First-principles data

r2SCAN meta-GGA predicts that ZrNiIr2 [P4/mmm] has a volume per atom of 15 Å³/atom. EAM (force field) gives platinum a volume per atom of 15 Å³/atom. Measurements on it find a volume of 15.09 Å³/atom (diffraction).